When 3C-aluminium nitride (+2% (001) biaxial strain) is calculated with evGW0@r2SCAN, the calculated Eg is 4.98 eV. As measured, unstrained AlN (zincblende, F-43m) has a band gap of 5.34 eV. We ran hybrid DFT (HSE06) on the (010) surface of BaTeI (Immm) (16.2 Å film) and found that its calculated Eg is 1.91 eV. We ran TPSSh on NbBiBa2O6 (C2/m) and found that its calculated Eg is 2.83 eV. Experimentally, NbBiBa2O6 (double perovskite, R-3) has a band gap of 2.8 eV (film, 300 K, UV-vis-NIR absorption). When elemental rubidium (Rb) (Im-3m) is calculated with DFT (r2SCAN), the calculated Eg is 0.00 eV. In experiments on it, the band gap is 0 eV (a metal, no gap). We ran revPBE on strontium magnesium tetrafluoride (SrMgF4) (P21) and found that its calculated Eg is 6.74 eV. When γ-BaAlF5 (P21) is calculated with hybrid DFT (HSE06), the calculated Eg is 9.79 eV. We ran DFT (PBEsol) on chalcopyrite MgSiN2 (I-42d) and found that its calculated Eg is 3.36 eV. Experiment gives MgSiN2 (Pna21) a band gap of 5.6 eV (X-ray emission and absorption). When C6H6N2O2Te (P-1) (at a pressure of 0.5 GPa) is calculated with r2SCAN+D4+SOC, the calculated Eg is 2.27 eV. When Pu3K3SbSe8 (R-3m) is calculated with r2SCAN+rVV10, the calculated Eg is 0.00 eV. We ran DFT (r2SCAN) on Ir2Y3Si (Pnma) and found that its calculated Eg is 0.00 eV. When C13H9NOS (P21) is calculated with r2SCAN+rVV10, the calculated Eg is 2.61 eV. We ran r2SCAN+U on CrNb2O6 (C2/c) and found that its calculated Eg is 1.79 eV. When Y2GeCl2 (P-3m1) is calculated with hybrid DFT (HSE06), the calculated Eg is 0.44 eV. When NaCl2 (C2/m) is calculated with HISS (remark: doubtful: it relaxed to a cell whose proportions differ from the given one's by over 8%), the calculated Eg is 5.34 eV. When NiPt2Ti (I4/mmm) is calculated with HISS, the calculated Eg is 0.00 eV. We ran hybrid DFT (HSE06) on Na2PbV2O7 (R32) and found that its calculated Eg is 4.21 eV. We ran hybrid DFT (HSE06) on Sc6TeSe4 (C2/m) and found that its calculated Eg is 0.00 eV. When K2NiSb2 (Cmcm) is calculated with hybrid DFT (HSE06), the calculated Eg is 1.11 eV. We ran GW (G0W0@r2SCAN) on BiInS (C2/m) and found that its calculated Eg is 1.12 eV. When ordered PbSi0.5Ge1.5 (P3m1) is calculated with hybrid DFT (HSE06), the calculated Eg is 0.00 eV. When VMg3O4 (Pm-3m) is calculated with r2SCAN+U, the calculated Eg is 2.16 eV. We ran PBEsol+DMFT on HfNbCrN3 (C2/c) and found that its calculated Eg is 0.00 eV. When ordered Ta1.5Nb2.5Au (Amm2) is calculated with hybrid DFT (HSE06), the calculated Eg is 0.00 eV. When Bi2Au2KRb3 (Pm) is calculated with hybrid DFT (HSE06), the calculated Eg is 1.47 eV. We ran r2SCAN+rVV10 on Nb2GaAgS5 (Pmn21) and found that its calculated Eg is 0.00 eV. When VSiP (P4/nmm) (constrained to the TaSiP lattice) is calculated with DFT-LDA, the calculated Eg is 0.00 eV. We ran hybrid DFT (HSE06) on Sr3Te2S (P-3m1) and found that its calculated Eg is 2.40 eV. We ran DFT (r2SCAN) on CuScZr (P4/nmm) (constrained to the ZrTiCu lattice) and found that its calculated Eg is 0.00 eV. When Zn2PN3 (Cc) is calculated with hybrid DFT (HSE06), the calculated Eg is 4.07 eV. In experiments on Zn2PN3 (Cmc21), the band gap is 3.8 eV (powder, 295 K, diffuse reflectance). When PbSeCl (C2/m) is calculated with r2SCAN+rVV10, the calculated Eg is 1.30 eV. We ran hybrid DFT (HSE06) on TcPb2Na3O6 (C2/m) and found that its calculated Eg is 0.00 eV. We ran WC on AuNaRb2O (P4/mmm) (constrained to the K2NaAuO lattice) and found that its calculated Eg is 0.36 eV.